## RhSn2Sr2 (C2/m, monoclinic)
r2SCAN results
elastic constant (C44): 24.1 GPa
elastic constant (C55): 23.9 GPa
elastic constant (C66): 17.0 GPa
elastic constant (C15): -0.1 GPa
elastic constant (C25): 6.7 GPa
elastic constant (C35): -5.2 GPa

## Cr3S5Tl (C2/m, monoclinic)
r2SCANh results
band gap by r2SCANh: 1.56 eV
excess of the least direct gap over the band gap by r2SCANh: 0.34 eV

## strontium fluoride (111) with a nickel(111) overlayer
r2SCAN+rVV10 results
remark: this method failed a lab check: a work of adhesion's change between two substrates
work of separation: 0.55 J/m²
work of adhesion (at most twice the metal's surface energy): 0.55 J/m²
contact angle: 141 degrees

## GeK4P4S12 (C2/c, monoclinic)
r2SCAN+rVV10 results
gap slope with pressure: -90.8 meV/GPa
theoretical gap slope with log volume: 1.41 eV
theoretical least direct gap slope with log volume: 1.45 eV
hydrostatic bulk modulus: 15.5 GPa

## Ni7Rh (Fm-3m, cubic), -2.4% (001) biaxial strain
PBEsol results
energy relative to the unstrained cell: 12.84 meV/atom
mean in-plane stress, positive in tension: -7.998 GPa

## AgAu5Cu4 (P4/mmm, tetragonal)
r2SCAN results
states at the Fermi level per eV per atom of its element (Cu 3d): 0.10
states at the Fermi level per eV per atom of its element (Ag 4d): 0.041
states at the Fermi level per eV per atom of its element (Au 5d): 0.091

## GaPt3Si2 (P21/m, monoclinic)
r2SCAN results
remark: metallic, and in good metals electrons carry most of the heat
bulk over shear modulus: 3.70
longitudinal sound speed: 4.32 km/s
transverse sound speed: 1.92 km/s
mean sound speed: 2.17 km/s
Debye temperature: 260 K
minimum lattice thermal conductivity: 0.74 W/(m K)

## In0.125Ga0.875As0.625P0.375/gallium arsenide, (001) orientation, at the in-plane lattice constant of In0.4375Ga0.5625P
HSE06 + spin-orbit coupling results
electron barrier from the first layer into the second: -0.058 eV
hole barrier from the first layer into the second: -0.153 eV
theoretical first layer's gap: 1.531 eV
theoretical second layer's gap: 1.321 eV

## trimagnesium dinitride (R-3c, rhombohedral), temperature: 300 K
r2SCAN results
frequency below which heat is carried (50%): 124 cm-1
frequency below which heat is carried (90%): 333 cm-1

## AlLaOSe2 (P4/nmm, tetragonal)
PBEsol results
hole mass (harmonic mean over directions): 0.401 m_e

## Ga3La4 (R-3m, rhombohedral)
r2SCAN results
width of hyperbolic range: 0.00 eV
mean interband ε2 from 800 to 2500 nm: 40

## TiCu2Al (Fm-3m), +1% biaxial strain in the (110) plane
HSE06 results
volume: 13.7 Å³ per atom
measured: unstrained TiCu2Al (Fm-3m): volume = 13.66 Å³/atom (diffraction)

## AgLi2Sn (F-43m, cubic)
PBEsol + spin-orbit coupling results
plasma energy: 6.5 eV
root mean square Fermi speed: 1.02 ×10⁶ m/s
coupling weighted logarithmic mean phonon energy: 13 meV
coupling weighted root mean square phonon energy: 22 meV
lambda times mean square phonon energy: 160 meV²
phonon energy below which half of lambda lies: 14 meV

## (001)-oriented Fe2SSe3 surface (Pm, monoclinic), top layer S, then Fe and, on the other side, top layer Se, then Fe and Se
r2SCAN results
mean surface energy: 1.19 J/m²
mean tensile surface stress averaged over directions: 0.3 N/m

## Cu3Mn2F12·12H2O (P-1, triclinic)
r2SCAN+U results
nearest neighbours (O–H): 0.98 Å
nearest neighbours (H–F): 1.51 Å
nearest neighbours (Mn–F): 1.82 Å
nearest neighbours (Cu–O): 1.94 Å

## GeN3Sr3 (R-3, rhombohedral)
r2SCAN results
density: 4.73 g/cm³
energy above competing phases: -2 meV/atom
cohesive energy: 4.18 eV/atom

## amorphous Bi22.3Ta7.5W4.5O65.7
r2SCAN+rVV10 results
remark: a learned potential made the glass
Cahill-Pohl minimum thermal conductivity at 300 K: 0.52 W/(m K)
Cahill-Pohl minimum thermal conductivity at high temperature: 0.53 W/(m K)
longitudinal speed of sound: 2.94 km/s
transverse speed of sound: 1.55 km/s

## In0.3125Ga0.6875As0.5Sb0.5/MgS0.4375Se0.1875Te0.375, (110) orientation, at the in-plane lattice constant of InP
HSE06 + spin-orbit coupling results
remark: this method failed a lab check: barrier for electrons
electron barrier from the first layer into the second: 0.731 eV

## Ga7InSb8 (F-43m, cubic)
r2SCAN+rVV10 results
elongation of the equilibrium shape: 1
flatness of the equilibrium shape: 1
mean surface energy of the equilibrium shape: 0.68 J/m²
formation energy of a 5 nm particle: -0.040 eV per atom
sphericity of the equilibrium shape: 0.95

## potassium hydride (P63/mmc, hexagonal)
HSE06 results
highest vibration at Γ, without the longitudinal shift, in HSE06: 810 cm⁻¹
strength of the strongest infrared line in HSE06: 1889 km/mol per formula unit
strength per volume of all the infrared lines in HSE06: 62.73 km/mol per Å³
share of the strongest infrared line in the strength of all, in HSE06: 66 %
frequency of the strongest infrared line in HSE06: 455 cm⁻¹

## 2H-MoS2 (P63/mmc), vacancy of Mo next to a vacancy of S
HSE06 results
remark: a lower state of v_Mo–v_S(-1) may be missing
binding energy (positive if they attract) (v_Mo(-1) + v_S(0) → v_Mo–v_S(-1)): 2.24 eV

## CuFeNi6 (P-6m2, hexagonal)
r2SCAN results
unscreened plasma energy of free electrons: 6.16 eV
plasmonic quality −ε1/ε2 at 633 nm: 0.51
sunlight absorbed by an opaque piece: 30 %
daylight through a 10 nm film: 18 %
width of hyperbolic range: 0.00 eV
mean interband ε2 from 800 to 2500 nm: 38

## NiRhY2 (P21/m, monoclinic)
r2SCAN results
bulk modulus: 90 GPa

## CrMnPt2 (P4/mmm, tetragonal)
r2SCAN results
net moment: 0.18 μB per atom